First-principles data

formula  symmetry  system  observed  method  remark  result
Ba2TaN3  C2/c  -  -  r2SCAN  -  density-of-states mass of conduction electrons 1.3 m_0; effective conduction band density of states (300 K) 3.9e+19 cm⁻³; ΔE to next CB 0.13 eV; effective mass of a hole (m*_h) 3.3 m_0; hole density-of-states effective mass 5.0 m_0; effective valence band density of states (300 K) 2.8e+20 cm⁻³
monoclinic CuPdSe  #12  -  -  r2SCAN  -  zz component of the Cu electric-field-gradient tensor in its principal axis system -0.66 ×10²¹ V/m²; copper electric field gradient (EFG) asymmetry parameter 0.12; magnitude of the Cu quadrupole coupling constant 3.52 MHz; max. NQR freq. (Cu) 1.77 MHz; zz component of the Se electric-field-gradient tensor in its principal axis system 2.96 ×10²¹ V/m²; selenium electric field gradient (EFG) asymmetry parameter 1
half-Heusler FeTiTe  -  -  -  r2SCAN  -  frequency of the most intense IR-active phonon 268 cm^-1; IR intensity of the most intense mode 3406 km/mol; total integrated IR intensity 3423 km/mol; highest infrared-active longitudinal optical mode frequency 363 cm^-1
orthorhombic LaNi4Ir  #65  -  -  r2SCAN  -  modulus of rigidity 69.9 GPa; modulus of elasticity in tension 183 GPa; ν 0.31; density ρ 10.6 g/cc; bulk modulus (K) 159 GPa; universal anisotropy 0.17
trigonal CaRhRuO6  #163  -  -  r2SCAN  -  average Ca vibrational frequency ω_av 177 cm^-1; average Rh vibrational frequency ω_av 239 cm^-1; average Ru vibrational frequency ω_av 239 cm^-1; average O vibrational frequency ω_av 420 cm^-1
orthorhombic Cd5Se3Te2  #44  in the Hg5Se3Te2 lattice  -  PBEsol  without LO-TO splitting  maximum zone-center phonon frequency (no LO-TO splitting) 183 cm^-1
orthorhombic Ba2PtAs3  #69  -  -  HSE06  -  theoretical band gap 0.00 eV
orthorhombic CaSn2Se3  #71  -  -  AM05  doubtful  average high-frequency dielectric constant 17.59; n_avg (long-wavelength limit, mean over directions) 4.193
tetragonal CaSbTe2F  #129  -  -  r2SCAN+rVV10  -  real part of the dielectric constant at a wavelength of 633 nm -0.70; absorptive part ε_2 of the complex permittivity for 633 nm light 7.8
orthorhombic Mg5Zn6Al  #71  -  -  r2SCAN  elastically unstable  elastic constant C44 43.2 GPa; elastic constant C55 -6.4 GPa; elastic constant C66 39.1 GPa
HgCr2Se4  Fd-3m  -  ordered moment 3 μB (for Cr, 2 K, saturation magnetization per Cr ion)  PBE+U  -  site-resolved spin magnetic moment of Cr 3.17 Bohr magnetons
Ba2CaFeO6  Fm-3m  -  -  r2SCAN+U  -  phonon contribution to the Helmholtz free energy (T = 50 K) 52 meV per atom; phonon contribution to the Helmholtz free energy (T = 100 K) 50 meV per atom; phonon contribution to the Helmholtz free energy (T = 200 K) 37 meV per atom; phonon contribution to the Helmholtz free energy (T = 298 K) 16 meV per atom; phonon contribution to the Helmholtz free energy (T = 600 K) -87 meV per atom; phonon contribution to the Helmholtz free energy (T = 1000 K) -281 meV per atom
orthorhombic LaAg3  #59  -  -  r2SCAN  -  zz component of the La electric-field-gradient tensor in its principal axis system -2.67 ×10²¹ V/m²; lanthanum electric field gradient (EFG) asymmetry parameter 0.20; magnitude of the La quadrupole coupling constant 13.3 MHz; max. NQR freq. (La) 2.83 MHz
rhombohedral SrTcF6  #166  -  -  r2SCAN  -  zz component of the Sr electric-field-gradient tensor in its principal axis system 3.96 ×10²¹ V/m²; strontium electric field gradient (EFG) asymmetry parameter 0.00; magnitude of the Sr quadrupole coupling constant 29.2 MHz; max. NQR freq. (Sr) 4.87 MHz; zz component of the Tc electric-field-gradient tensor in its principal axis system -3.15 ×10²¹ V/m²; technetium electric field gradient (EFG) asymmetry parameter 0.00
tetragonal Na3Ba4Mg  #123  -  -  r2SCAN  -  cohesive energy of the solid 1.65 eV atom⁻¹; density ρ 2.67 g/cc
cubic InP(110)/cubic CdS(110) interface  -  -  the interface of InP with CdS: conduction band offset 0.3 eV (in size, (100) face, crystalline CdS on InP(100), photoemission)  r2SCAN+rVV10  this method missed its lab check  conduction band offset E_c(film) − E_c(substrate) 0.30 eV